MgSiO3 (space group Ibam) by PBEsol -> total (electronic + ionic) dielectric constant 4.7 [experimental value: MgSiO3 (enstatite, Pbca): static permittivity 8 (typical rounded value, at MHz to GHz)]
monoclinic CaGeSe2 (space group Pm, no. 6) by r²SCAN and r²SCAN+rVV10 -> total (electronic + ionic) dielectric constant 30.3
hexagonal LuNaO2 (space group P6_3/mmc, no. 194), under 6 GPa pressure by N12 -> total (electronic + ionic) dielectric constant 12.2
rhombohedral Sn3FeCu2S8 (space group R-3m, no. 166) by r²SCAN+U and PBEsol+U -> total (electronic + ionic) dielectric constant 16.6
perovskite InLaO3 by PBEsol -> total (electronic + ionic) dielectric constant 26.1 [experimental value: static permittivity 23.7 (orthorhombic perovskite, single crystal)]
monoclinic CrCaF5 (space group C2/c, no. 15) by r²SCAN+U and HSE06 -> total (electronic + ionic) dielectric constant 5.5
cubic BaSiF6 (space group Fm-3m, no. 225), (001) in-plane biaxial strain of +1.5% by r²SCAN -> total (electronic + ionic) dielectric constant 4.7
orthorhombic Ga2MnTeO8 (space group Cmmm, no. 65) by r²SCAN+U and HSE06 -> total (electronic + ionic) dielectric constant 15.1
orthorhombic Be2Li3NaF8 (space group Pmma, no. 51) by r²SCAN -> total (electronic + ionic) dielectric constant 7.3
monoclinic ScSbS3 (space group P2_1/m, no. 11) by r²SCAN and r²SCAN+rVV10 -> total (electronic + ionic) dielectric constant 18.5
SrCa5O6 (space group C2/m) by r²SCAN -> total (electronic + ionic) dielectric constant 15.4
cubic PdCs2H6 (space group Fm-3m, no. 225) by LDA -> total (electronic + ionic) dielectric constant 5.7
monoclinic InYSe2S (space group Cc, no. 9) by PBEsol (remark: doubtful) -> total (electronic + ionic) dielectric constant 20.9
LiF by PBEsol -> total (electronic + ionic) dielectric constant 9.4 [experimental value: static permittivity 9 (298 K)]
rhombohedral CdCN2 (space group R-3m, no. 166), (0001) in-plane biaxial strain of +0.5% by PBEsol -> total (electronic + ionic) dielectric constant 12.3
perovskite KVF3 (space group Pm-3m) by r²SCAN+U and HSE06 -> total (electronic + ionic) dielectric constant 7.1